First-principles data

NaBaFe2F9 in P21/c by r2SCAN+U and HSE06 -> highest polar longitudinal frequency 602 cm-1
RaBiO2Cl in Cmcm, (131) surface by r2SCAN+rVV10 -> surface energy 0.5 J/m²
CSi3 in Cm by PBEsol -> calculated band gap 0.0 eV
Re5Al in Cmmm by PBEsol -> volume 15 Å³ per atom
glassy Ta2O5-TiO2-Al2O3 (molar ratio 38.8:45:16.3) by r2SCAN+rVV10 (remark: a learned potential made the glass; this method failed its lab check; its conductivities tend to be low) -> Allen-Feldman thermal conductivity (600 K) 0.932 W/(m K)
YAu6Al in C2/m by r2SCAN (remark: metallic, and in good metals electrons carry most of the heat) -> bulk over shear modulus 5.47, longitudinal sound speed 3.23 km/s, transverse sound speed 1.24 km/s, mean sound speed 1.41 km/s, Debye temperature 159 K, minimum lattice thermal conductivity 0.46 W/(m K)
eta-Mn3N2 by r2SCAN -> rms displacement along one axis at 298 K (Mn) 0.070 Å, rms displacement along one axis at 298 K (N) 0.070 Å
Fe5Ni2 in I4/mmm by r2SCAN (remark: elastically unstable) -> elastic constant (C11) 194 GPa, elastic constant (C12) 205 GPa, elastic constant (C13) 166 GPa, elastic constant (C33) 212 GPa, elastic constant (C44) 115 GPa, elastic constant (C66) 111 GPa
hcp Ba in P6_3/mmc, relaxed from Cmcm by PBEsol (remark: doubtful) -> mean Fermi velocity 2.540 10⁵ m/s, Poisson's ratio (Hill average) 0.290, longitudinal speed of sound in a polycrystal 1.884 km/s, transverse speed of sound in a polycrystal 1.024 km/s, elastic Debye temperature 88.06 K; vs measured: Ba (Im-3m): transverse speed of sound 1160 m/s (295 K), Debye temperature 110 K (compiled low-temperature limit); Ba (bcc, Im-3m): Poisson's ratio 0.28 (polycrystal, derived from measured elastic moduli), longitudinal speed of sound 2080 m/s (293 K)
Au5PbGe in P4/mmm by HSE06 -> lowest optical phonon at the zone centre (negative if imaginary) 20.52 cm⁻¹
LaSn in Cmmm by r2SCAN -> mean Bader charge (La) 1.17 e, mean Bader charge (Sn) -1.17 e
SiO2 in Cc by r2SCAN -> largest longitudinal e 0.13 C/m², largest thickness coupling k2 0.9 %, largest shear thickness coupling k2 1.7 %, largest clamped film e31f 0.16 C/m², largest harvesting figure 0.7 GPa
ScNiCu in Cmcm by G0W0 from r2SCAN -> lifetime of electrons at 2 eV by G0W0 4.9 fs, inelastic mean free path of electrons at 2 eV by G0W0 1.6 nm, inelastic mean free path of electrons at 5 eV by G0W0 0.44 nm, lifetime of holes at 2 eV by G0W0 5.1 fs, inelastic mean free path of holes at 2 eV by G0W0 0.5 nm
EuPd2P2 in I4/mmm, (001) surface, ending in half a plane of P over Eu and, on the other side, ending in half a plane of P over 2 Pd by r2SCAN -> mean surface energy 1.05 J/m², mean tensile surface stress averaged over directions 0.9 N/m
Ca2ZrTiSi2O10 in P-1, 600 K by r2SCAN -> cubic forces at classical thermal displacements percent of harmonic 20, four phonon percent of heat carrying phonons scattering 19, tunnelling percent of conductivity 39
CaZrN2 in P4/nmm by LDA -> median energy of the optical transitions 5.129 eV
SrMgGa2Si in Imm2 by r2SCAN -> formation energy -0.4 eV per atom
Ag4Mg5Al in P4/mmm by PBEsol (remark: doubtful: the k-mesh, or the interpolation on it, may be too coarse) -> lattice constant a 3.124 Å, lattice constant c 18.47 Å
MgHgCd2Se4 in I-42m by r2SCAN and r2SCAN+rVV10 -> largest Pockels coefficient 7.24 pm/V, largest n3r 119 pm/V, largest n3r over the permittivity along the field 10.4 pm/V
AlSiP in P3m1, (0001) in-plane biaxial strain of -4.5% by HSE06 -> calculated band gap 1.0 eV
Sr2FeAuS4 in Pmc2_1 by r2SCAN -> formation energy -1.4 eV per atom
C20H10ClFN2O in P-1 by r2SCAN+rVV10 -> mean Bader basin volume (C) 9.7 Å³, mean Bader basin volume (H) 6.6 Å³, mean Bader basin volume (O) 19.4 Å³, mean Bader basin volume (N) 13.1 Å³, mean Bader basin volume (Cl) 29.1 Å³, mean Bader basin volume (F) 16.0 Å³
Zn3GaAlO6 in R3m by r2SCAN -> volume 11 Å³ per atom
marcasite-type RuP2 in Pnnm by r2SCAN -> static dielectric constant 28
C8H20AlNO in P-1 by r2SCAN+rVV10 -> elastic constant (C11) 20.9 GPa, elastic constant (C12) 3.5 GPa, elastic constant (C13) 6.8 GPa, elastic constant (C22) 19.4 GPa, elastic constant (C23) 7.7 GPa, elastic constant (C33) 22.1 GPa
Li3HF2 in P3m1 by r2SCAN shifted to the HSE06 gap -> refractive index at long wavelengths 1.44, electronic permittivity 2.08, refractive index at 589 nm 1.46, birefringence at long wavelengths 0.026, birefringence at 589 nm 0.031, Abbe number 42
KLaP4O12 in P2_1 by r2SCAN -> volume 14 Å³ per atom
RaMnF5 in P212121 by r2SCAN+U -> mean Bader charge (Ra) 1.80 e, mean Bader charge (Mn) 2.03 e, mean Bader charge (F) -0.76 e
Mg2Zn4Ga3 in P-1 by r2SCAN -> calculated band gap 0.0 eV
MgFeF5 in P21/c by r2SCAN+U -> energy above hull 59 meV/atom, density 3.42 g/cm³
Ca3NF3 in Pm-3m by r2SCAN -> shear modulus 57.3 GPa, Young's modulus 139 GPa, Poisson ratio 0.22, density 2.91 g/cm³, hydrostatic bulk modulus 81.8 GPa, universal anisotropy index 0.22
SrCaYAgSe4 in P2/m by HSE06 -> mean distance from Ca to its 6 nearest neighbours 2.966 Å, mean distance from Sr to its 6 nearest neighbours 3.081 Å